Sc2FeRh [Fm-3m], (111) surface / DFT-r2SCAN / E_surf 1.63 J m⁻²
SrMg2Au [Cmcm, no. 63] / DFT-r2SCAN / number of electrons in occupied 5d states per Au atom 9.8 / gold 5d band centre (filled states only, Fermi level at zero) -4.98 eV
LiTlZnSe2 [C2/m], (010) surface, 4.1 Å film / DFT-r2SCAN / surface electron affinity (EA) 2.43 eV
Ba3O2S [P-3m1, no. 164] / DFT-PBEsol / lowest zone-centre optic mode frequency (negative when imaginary) 44.38 1/cm / mean electronic dielectric constant ε_∞ 4.782 / directionally averaged long-wavelength refractive index 2.187
La4NiTe3 [Cmmm, no. 65] / r²SCAN+rVV10 / volume per atom 32.1 Å^3/atom
SrGaTaO5 [C2/c, no. 15], gallium antisite on the tantalum site (Ga_Ta) / r²SCAN with HSE06 band edges / PL FWHM (300 K, electron capture, initial charge -1) 0.70 eV
NaPrTiO4 [P4/nmm] / DFT-r2SCAN / F_vib(50 K) 59 meV atom⁻¹ / F_vib(100 K) 57 meV atom⁻¹ / F_vib(200 K) 46 meV atom⁻¹ / F_vib(298 K) 26 meV atom⁻¹ / F_vib(600 K) -71 meV atom⁻¹ / F_vib(1000 K) -256 meV atom⁻¹
ordered Ga0.75Al0.25P [I-42m, no. 121], magnesium on the aluminum site (Mg_Al) / r²SCAN with HSE06 band edges / trap level E_t − E_v (0/−) 0.07 eV / trap depth E_c − E_t (0/−) 2.22 eV
GaSe(0001) [P-6m2] on a monoclinic ScAl3N4(010) [wurtzite (11-20)] substrate / r²SCAN+rVV10 / work of separation W_sep 0.341 J m⁻² / shortest film–substrate distance 2.99 angstrom / dipole potential step across the interface 0.0378 eV
La2ZnRuO6 [P21/m, no. 11] / DFT-r2SCAN / conduction-band effective mass 11.00 m_0
Ni8Zn2As [Immm, no. 71] / DFT-r2SCAN / average Bader volume per Ni atom 11.5 Å^3 / average Bader volume per Zn atom 10.8 Å^3 / average Bader volume per As atom 13.8 Å^3
Gd2V2O7 [C2, no. 5] / r²SCAN+U (remark: has imaginary modes) / largest imaginary phonon frequency -216 1/cm / frequency of the highest phonon mode 823 1/cm / zone-center wavenumber ν_LO of the highest longitudinal mode 806 1/cm
LaAgMo2O8 [I-4] / DFT-r2SCAN / volume per atom 13.9 Å^3/atom
Ba2ScAg3Bi4 [P-4m2, no. 115] / r²SCAN+rVV10 / size of the Sc NMR quadrupolar coupling C_Q 0.361 MHz / highest nuclear quadrupole resonance frequency of scandium 0.077 MHz
Bi2Te2S [R3m, no. 160] / r²SCAN+rVV10 / energy above the hull (EAH) 51 meV atom⁻¹ / energy of cohesion 2.92 eV per atom / ρ_calc 7.39 g/cm^3 / heat of formation with spin-orbit effects included -0.190 eV per atom [experiment: Bi2Te2S (tetradymite, R-3m): density = 7.332 g/cm³ (natural mineral)]
Sr2CaS3 [P-3m1, no. 164] / r²SCAN+rVV10 / modulus of rigidity 38.1 GPa / Young modulus 93.5 GPa / ν 0.23 / ρ_calc 3.35 g/cm^3 / K 57.0 GPa / universal anisotropy 0.47
CeReH9 [P63/mmc, no. 194] / DFT-r2SCAN / net magnetic moment μ 0.17 μB/atom
cubic Ir2P(110) on a tetragonal SnO2(110) substrate / r²SCAN+rVV10 (remark: this method failed a lab check: work of separation) / work of separation W_sep 1.44 J m⁻²
ZnFeGe2O6 [C2/c, no. 15] / r²SCAN+U shifted to the HSE06 gap / n_∞ 1.92 / optical dielectric constant 3.67 / refractive index n (λ = 589 nm) 1.96 / long-wavelength refractive-index anisotropy 0.040 / Δn(589 nm) 0.047 / optical absorption edge at 1 μm⁻¹ (direct transitions only) 3.56 eV
C13H10F2N2O3 [P-1, no. 2] / r²SCAN+rVV10 / number of electrons in occupied 2p states per N atom 3.9 / normalized first moment of the occupied N 2p projected density of states about the VBM -4.42 eV / number of electrons in occupied 2p states per F atom 5.3 / normalized first moment of the occupied F 2p projected density of states about the VBM -5.44 eV
CaHg2 [Imma] / DFT-PBEsol (remark: without LO-TO splitting) / highest-frequency Γ mode without LO–TO splitting 205 1/cm
I4/mcm Hf2Si(101) on Pmc21 AlInN2(110) [wurtzite (10-10)] / r²SCAN+rVV10 with HSE06 band edges (remark: this method failed a lab check: a barrier's change between two metals on one substrate) / n-type SBH 0.01 eV / p-type SBH 2.50 eV
ramsdellite-type TiO2 / r²SCAN+rVV10 / compression modulus 91 GPa [experiment: bulk modulus = 309 GPa (quasi-hydrostatic compression in a laser-heated diamond anvil cell)]
Sr2PtSbO6 [C2/m, no. 12] / DFT-r2SCAN / electric field gradient V_zz at Sr -6.81 ×10²¹ V/m² / strontium electric field gradient (EFG) asymmetry parameter 0.56 / size of the Sr NMR quadrupolar coupling C_Q 50.2 MHz / highest nuclear quadrupole resonance frequency of strontium 8.16 MHz / electric field gradient V_zz at Sb -19.2 ×10²¹ V/m² / antimony electric field gradient (EFG) asymmetry parameter 0.02
ordered Hf0.875Zr0.125O2 [P-1, no. 2] / DFT-r2SCAN / modulus of rigidity 102 GPa / Young modulus 262 GPa / ν 0.29 / ρ_calc 9.55 g/cm^3 / K 193 GPa / universal anisotropy 0.60
Mg2ZrRh4Ge [P4/mmm, no. 123] / SOGGA / near-Fermi-level density of states (DOS, window half-width ≈ 0.2 eV) 0.268 states/eV per atom
film of cubic BaF2(111) on cubic SrTiO3(110) / r²SCAN+rVV10 with HSE06 band edges / barrier height for holes going from BaF2 to SrTiO3 -2.92 eV / barrier height for electrons going from SrTiO3 to BaF2 2.58 eV
Ba2LaZrO6 [C2/m, no. 12] / MACE-MPA-0 (machine-learned potential) / formation energy from the elements -3.07 eV per atom
RbLiZnBr4 [P21/m, no. 11] / r²SCAN+rVV10 shifted to the HSE06 gap / refractive index n_b at 589 nm 1.78 / 589 nm refractive index for polarization 15° off the c-axis 1.78 / refractive index n at 31° from [100] (λ = 589 nm) 1.81
Cd2(C4O4)(OH)2 [Pbca, no. 61] / r²SCAN+rVV10 / bulk-to-shear modulus ratio 2.68 / longitudinal sound velocity v_L 4.69 km s⁻¹ / transverse sound velocity 2.34 km s⁻¹ / average elastic wave velocity v_m 2.63 km s⁻¹ / Debye temperature (Θ_D) 349 K / minimum lattice contribution to the thermal conductivity 1.0 W/(m K)
alpha-NaFeO2-type SrHfN2, hydrogen in an interstitial position (H_i) / DFT-HSE06 / trap level E_t − E_v (+/0) 1.19 eV / trap depth E_c − E_t (+/0) 0.00 eV
PbCu2O3 [Cmmm, no. 65], on the lattice of CaCu2O3 / PBEsol+DMFT / maximum dynamically screened moment of a d shell in the paramagnetic state 0.767 μ_B / largest instantaneous d-shell magnetic moment 0.912 μ_B